Simulation summary

According to r2SCAN, hexagonal Nb$_4$S$_8$Sb (space group P6$_3$/mmc, No. 194) has an electronic density of states at the Fermi level N(E$_F$) of 0.30 per eV per atom. At the a learned potential level, amorphous AlSiScO$_x$N$_y$ (Al:Si:Sc = 45:44:11, O:N = 70:30) shows a specific mass of 2.908 g/cm3, a number density (ρ$_N$) of 83.268 atoms/nm³ and a mean cation coordination number of 4.317. According to r2SCAN, TaGe2 (space group P6222) has an E$_f$ of -0.2 eV/atom. According to r2SCAN+U, orthorhombic AlO$_4$V$_2$ (space group Imma, No. 74) has a max. AM spin splitting of 0.26 eV, an average altermagnetic spin splitting of 0.048 eV and a stabilization energy of the best altermagnetic state over the best non-altermagnetic state of 0.0 meV per magnetic atom. At the r2SCAN + SOC level, p-type carriers in antiferroelectric sodium cyanide (space group Pmmn, No. 59) shows a thermopower S with 1e+18 carriers/cm³ at 300 K of 692 μV K⁻¹, a thermopower S with 1e+19 carriers/cm³ at 300 K of 494 μV K⁻¹, a thermopower S with 1e+20 carriers/cm³ at 300 K of 297 μV K⁻¹ and a thermopower S with 1e+21 carriers/cm³ at 300 K of 116 μV K⁻¹. At the r2SCAN level, orthorhombic FeRuSi$_2$ (space group Pmma, No. 51) shows an electronic density of states at the Fermi level N(E$_F$) of 0.12 per eV per atom. According to r2SCAN+rVV10, RbNa2YCl6 (space group R3) has a Bader partial charge averaged over Rb sites of 0.87 e, a Bader partial charge averaged over Na sites of 0.88 e, a Bader partial charge averaged over Y sites of 2.19 e and a Bader partial charge averaged over Cl sites of -0.81 e. According to HSE06, monoclinic N$_2$SiSr (space group C2/c, No. 15) has a calculated lowest direct bandgap of 3.62 eV and a calculated band gap with SOC of 3.62 eV. Measurements on N2SiSr (P21/c) find a band gap of 4.2 eV (powder, diffuse reflectance) and an optical gap of 4.2 eV (roughly, at an unstated temperature). According to r2SCAN + SOC, monoclinic La$_4$N$_2$STe$_2$ (space group C2/m, No. 12) (remark: The undoped crystal's own electrons and holes change the coefficient by 10 μV/K or more up to 10¹⁹ per cm³ at 900 K, and the second set's often at heavier doping and lower temperature too. Those values hang on the gap, and on giving electrons and holes the same relaxation time. r2SCAN usually makes a gap too narrow. HSE06 gives these bands a gap of 1.10 eV) has an intrinsic conductivity per unit relaxation time (σ/τ) at T = 600 K of 0.0035 ×10¹⁸ per Ω m s and an intrinsic conductivity per unit relaxation time (σ/τ) at T = 900 K of 0.073 ×10¹⁸ per Ω m s. At the HSE06 level, a P substitutional on N next to a Li substitutional on Ga (PN–LiGa) in wurtzite gallium nitride (remark: Li_Ga–P_N can rearrange into a lower defect) shows a magnetic moment (q = -1) of 1 Bohr magnetons and a magnetic moment (q = -2) of 0 Bohr magnetons. According to r2SCAN, HfCoIn (space group Cmcm) has a calculated band gap with SOC of 0.00 eV. At the r2SCAN level, monoclinic PSbSc$_4$Se$_2$ (space group P2/m, No. 10) shows a Bader partial charge averaged over Sc sites of 1.63 e, a Bader partial charge averaged over Sb sites of -1.61 e, a Bader partial charge averaged over P sites of -1.96 e and a Bader partial charge averaged over Se sites of -1.47 e.